Computed values

[r²SCAN] Co2MnSi0.25Sn0.75 (space group No. 225), randomly substituted solid solution: E_f = -0.20 eV atom⁻¹
[r2SCAN with HSE06 band edges] Cu2ZnGeSe2S2 (space group No. 31), Al atom occupying a Ge lattice site (Al_{Ge}), in the growth that favours it most: formation energy at the VBM for charge state 0 = 1.03 eV, formation energy at the VBM for charge state -1 = 1.09 eV
[r2SCAN+rVV10] n-decane (C10H22): energy above hull (E_hull) = 29 meV atom⁻¹, cohesive energy per atom = 4.21 eV atom⁻¹, theoretical density = 1.02 g/cm3
[r²SCAN] alpha-BaAl2Ge2: volume per atom = 24.1 Å^3/atom [measured: volume 23.98 Å³/atom (diffraction)]
[HSE] Cs2AgMnCl6 (space group No. 139): volume per atom = 29.3 Å^3/atom
[HSE] Au3Sn5Sb (space group No. 10): calculated band gap with SOC = 0.00 eV
[r2SCAN+SOC] Sr4P2Te (space group No. 227), negative charge carriers (e⁻): maximum PF/τ at room temperature = 2.6 ×10¹⁰ W/(m K² s), maximum PF/τ at 600 K = 6.9 ×10¹⁰ W/(m K² s), maximum PF/τ at 900 K = 11 ×10¹⁰ W/(m K² s)
[r²SCAN] Mg2ZnCdTi2O8 (space group No. 44): E_f = -2.70 eV atom⁻¹
[r²SCAN] Ca2Ni4GeP3 (space group No. 115): abs(CQ) for Ge = 67.8 MHz, highest-frequency Ge NQR line = 11.3 MHz
[r²SCAN] Y3IrAgAuIn3 (space group No. 174): volume per atom = 22.3 Å^3/atom
[HSE] Nb3Ni2 (space group No. 139): E_f = -0.06 eV atom⁻¹
[r²SCAN] beta-Ga2O3, complex formed by a Ca atom occupying a Ga lattice site and a Ga vacancy defect (Ca_{Ga}–Vac_{Ga}) (remark: Ca_Ga–v_Ga can rearrange into a lower defect; v_Ga can rearrange into a lower defect): binding energy ((Ca_{Ga}-Vac_{Ga})[-1] from Ca_{Ga}[-1] + Vac_{Ga}[0], energy cost of separating the pair) = 1.19 eV
[r2SCAN+rVV10] YNpCl6 (space group No. 5): 4d-projected electron count per Y site in the occupied bands = 1.6, 6d-projected electron count per Np site in the occupied bands = 1.6, 5f-projected electron count per Np site in the occupied bands = 4.2, mean energy of the filled neptunium 5f states measured from the valence band edge = -0.22 eV, 3p-projected electron count per Cl site in the occupied bands = 5.4, mean energy of the filled chlorine 3p states measured from the valence band edge = -3.77 eV
[HISS] NbW3 (space group No. 123) (remark: without LO-TO splitting): top zone-centre optical mode = 276 cm⁻¹
[r2SCAN+rVV10] P6/mmm TaB2(0001) on R-3 In6WO12(0001): d_min (film–substrate) = 2.02 Å, interfacial dipole = 0.34 eV
[r2SCAN+SOC] BiScTeO6 (space group No. 163), p-type carriers: 900 K Seebeck coefficient when doped to 1e+18 carriers per cubic centimeter = 612 μV K⁻¹, 900 K Seebeck coefficient when doped to 1e+19 carriers per cubic centimeter = 416 μV K⁻¹, 900 K Seebeck coefficient when doped to 1e+20 carriers per cubic centimeter = 235 μV K⁻¹, 900 K Seebeck coefficient when doped to 1e+21 carriers per cubic centimeter = 108 μV K⁻¹
[r²SCAN] amorphous Al55Si45 oxide (remark: a learned potential made the glass): static relative permittivity = 6.276
[r²SCAN] BaZrN2 (space group P4/nmm), at 300 K: κ_lat = 4.9 W/(m K), isotopically pure κph = 4.9 W/(m K), lattice thermal conductivity including grain-boundary scattering (100 nm grains) = 3.8 W/(m K), lattice heat diffusivity = 2.6 mm²/s, CV per unit volume = 1.87 MJ/(m³ K), anharmonic phonon line width in % of frequency (heat-capacity-weighted average) = 2.2
[r2SCAN+U+rVV10] Cs2WCl2F4 (space group No. 12): E_f = -2.58 eV atom⁻¹
[optB86b-vdW] Y6Ag3AuIn2 (space group No. 107) (remark: doubtful: it includes the strain energy of another functional's geometry): E_f = -0.51 eV atom⁻¹
[r2SCAN+rVV10] RbTlNpTe3 (space group No. 11): density of states at the Fermi level = 0.25 per eV per atom
[r²SCAN] AgAsS2 (space group No. 148): position of the strongest infrared absorption band = 303 cm⁻¹, IR intensity of the most intense mode = 309 km/mol, sum of IR intensities = 736 km/mol, ωLO,max = 388 cm⁻¹
[r²SCAN] Mg2AuZn3 (space group No. 166) (remark: metallic, and in good metals electrons carry most of the heat): electronic thermal conductivity LσT at room temperature (Wiedemann–Franz) = 77 W/(m K), bulk modulus divided by modulus of rigidity = 1.73, longitudinal speed of sound = 4.63 km/s, transverse speed of sound = 2.65 km/s, average sound velocity = 2.94 km/s, θD = 343 K, glass limit of κ_lat = 0.85 W/(m K)
[r²SCAN] Li2AlBS4 (space group No. 82), temperature: 300: c-axis phonon thermal conductivity κph at room temperature (Boltzmann transport equation, r²SCAN meta-GGA) = 16.58 W/(m K)
[r²SCAN] BiCuPtS3 (space group P212121): conduction-band effective mass = 0.53 mₑ
[r²SCAN] AgNpTiS4 (space group No. 74): density of states at the Fermi level with spin-orbit coupling = 0.26 per eV per atom
[r²SCAN] Co2NbSi (space group No. 36) (remark: the magnetic order is undecided): maximum local moment m_max = 2.03 μ_B, magnetic polarization J = 0.42 T, magnitude of the spin polarization at the Fermi level = 30 %, E(lowest non-FM order) − E(FM) = 0.0 meV per magnetic atom
[r²SCAN] La12Ga9Ge11 (space group No. 38): volume per atom = 24.2 Å^3/atom
[HSE06+SOC] double perovskite Ca2AlNbO6, p-type carriers: maximum PF/τ at room temperature = 27 ×10¹⁰ W/(m K² s), maximum PF/τ at 600 K = 41 ×10¹⁰ W/(m K² s), maximum PF/τ at 900 K = 45 ×10¹⁰ W/(m K² s)
[r²SCAN] Cu2HfTe3 (space group C2/m), at 300 K: force from third-order IFCs as % of that from second-order IFCs at classical thermal displacements = 20, Γ_4ph as a percentage of Γ_total for heat-carrying phonons = 7, coherences' conductivity κC as a percentage of total lattice thermal conductivity = 4
[r2SCAN+rVV10 shifted to the HSE06 gap] KLiSbCl6 (space group P-31c): calculated onset energy in excess of the band gap Eg = 2.07 eV, direct absorption edge (α = 10 μm⁻¹) = 4.81 eV, coefficient of direct absorption for 589 nm light = 0.00 per μm, η_max of an ideal 0.5 μm thick solar cell (direct transitions only) = 1.1 %
[r²SCAN] CsNaTiO3 (space group Cmcm): Fröhlich polaron constant α of conduction electrons = 4.53, polaron binding energy for electrons = 264 meV, electron polaron effective mass = 6.8 mₑ, Frohlich coupling strength for holes = 5.78, effective LO phonon energy ħω_LO = 56 meV